Calculated properties

HSE06 run on alpha-GeSe finished: volume = 24.1 Å³ per atom [observed: volume 22.91 Å³/atom (diffraction)]
r2SCAN+rVV10 run on Sb4S3 in No. 166, -1% (0001) biaxial strain finished: volume = 26.5 Å³ per atom